With HSE06, we obtain for W incorporated on the Nb sublattice (W_Nb) in R-niobia in C2/m (remark: further charges may be stable) an emission width at 300 K (hole capture at charge 0) of 0.71 eV.
With r²SCAN+rVV10, we obtain for monoclinic thallium protactinium tin sulfide Tl3PaSn2S6 in C2/m a volume of 26.8 Å³ per atom.
Calculations on monoclinic barium palladium gold antimonide BaPdAuSb2 in P21/m with r²SCAN+rVV10 yield an electrons per atom (filled shells, Sb 5s) of 1.7, a band centre from the Fermi level (filled shells, Sb 5s) of -9.46 eV, an electrons per atom (filled shells, Sb 5p) of 3.8 and a band centre from the Fermi level (filled shells, Sb 5p) of -3.10 eV.
With r²SCAN, we obtain for PdPt5Zn6 in P2/m a volume of 14.1 Å³ per atom.
With r²SCAN with HSE06 band edges, we obtain for As vacancy in InAl3As4 in P-43m an emission width at 300 K (hole capture at charge 0) of 0.34 eV.
With r²SCAN, we obtain for LaYMg in I4mm a field gradient Vzz (Mg) of -0.12 ×10²¹ V/m², a field gradient's asymmetry (Mg) of 0.00, a quadrupole coupling size (Mg) of 0.601 MHz and a highest NQR line (Mg) of 0.180 MHz.
Calculations on rhombohedral bismuth magnesium hafnium oxide BiMg2HfO6 in R3 with r²SCAN yield an effective density of valence states at 300 K of 7.9e+20 per cm³, a distance to the next valence band of its spin of 1.58 eV and a distance to the valence top of the other spin of 1.39 eV.
Calculations on tetragonal Ti-Hg-Cd compound TiHg2Cd in P4/mmm with r²SCAN yield an absorption of a small sphere in water (400 to 700 nm) of 12 μm²/μm³ and an absorption of a small sphere in water (700 to 1350 nm) of 7.4 μm²/μm³.
With PBEsol, we obtain for orthorhombic Ru-Ir-Ag compound Ru2IrAg in Pmmm a lowest optical phonon at the zone centre (negative if imaginary) of 116.7 cm⁻¹, an electron-phonon coupling constant λ of 0.528 and an electrons' mean free path at 300 K of 4.132 nm.
With r²SCAN+rVV10, we obtain for tetragonal KBaSr2Sc2W2O12 in P-4m2 a shear modulus of 100 GPa and a Young's modulus of 251 GPa.
With r²SCAN, we obtain for tetragonal Fe-Zn compound Fe4Zn5 in I4/mmm a reflectance (450 nm) of 50 %, a reflectance (550 nm) of 57 %, a reflectance (633 nm) of 57 % and a reflectance (650 nm) of 58 %.
With HSE06, we obtain for positive charge carriers (holes) in tetragonal NdTeCl in P4/nmm a Seebeck coefficient at 900 K (doping 1e+18 per cm³) of 610 μV/K, a Seebeck coefficient at 900 K (doping 1e+19 per cm³) of 440 μV/K, a Seebeck coefficient at 900 K (doping 1e+20 per cm³) of 246 μV/K and a Seebeck coefficient at 900 K (doping 1e+21 per cm³) of 94 μV/K.
Calculations on Ti5Ir in Cmmm with r²SCAN yield a volume of 16.0 Å³ per atom.
With r²SCAN, we obtain for hexagonal Sr-Pd-In compound Sr2Pd7In12 in P-6 a resistivity times mean free path along worst axis of 40.5 ×10⁻¹⁶ Ω m².
With r²SCAN, we obtain for monoclinic gold tin antimonide Au3Sn2Sb in C2/c a states at the Fermi level per eV per atom of its element (Au 5d) of 0.097, a states at the Fermi level per eV per atom of its element (Sn 5s) of 0.066, a states at the Fermi level per eV per atom of its element (Sn 5p) of 0.53, a states at the Fermi level per eV per atom of its element (Sb 5s) of 0.034 and a states at the Fermi level per eV per atom of its element (Sb 5p) of 0.50.
Calculations on monoclinic silver diphosphide (AgP2) in P21/c with r²SCAN yield a net moment of 0.00 μB per atom.
With r²SCAN+U, we obtain for trigonal copper iron aluminum oxide Cu2FeAlO4 in P-3m1 an energy of formation of -1.79 eV per atom.
As measured, Al2Se3 (Cc) has a band gap of 3.1 eV. With PBEsol+D3(BJ), we obtain for monoclinic aluminium selenide (Al2Se3) in Cc a computed band gap of 1.93 eV.
Calculations on Chevrel-phase Mo3Te4 (+1.6% biaxial strain in the (11-20) plane) with r²SCAN yield an energy relative to the unstrained cell of 1.959 meV/atom and a mean in-plane stress, positive in tension of 0.806 GPa.
With r²SCAN+rVV10 shifted to the HSE06 gap, we obtain for orthorhombic RbOsCl2F6 in Pmmn a refractive index at long wavelengths of 1.58, an electronic permittivity of 2.48, a refractive index at 589 nm of 1.60, a birefringence at long wavelengths of 0.126, a birefringence at 589 nm of 0.135 and a Abbe number of 40.
With r²SCAN, we obtain for orthorhombic Y-Bi compound Y5Bi in Cmmm a bulk modulus of 44 GPa.
Calculations on hexagonal magnesium tantalum boride MgTaB4 in P6/mmm with r²SCAN yield a volume of 9.3 Å³ per atom.
Calculations on rhombohedral strontium lutetium rhodium oxide Sr3LuRhO6 in R-3c with r²SCAN yield a computed least direct gap of 2.65 eV.
With r²SCAN+rVV10, we obtain for R-3m CuAlO2(01-12)/P-3m1 La2O3(0001) a work of separation of 1.13 J/m², a shortest distance across of 1.80 Å and an interface dipole of 0.855 eV.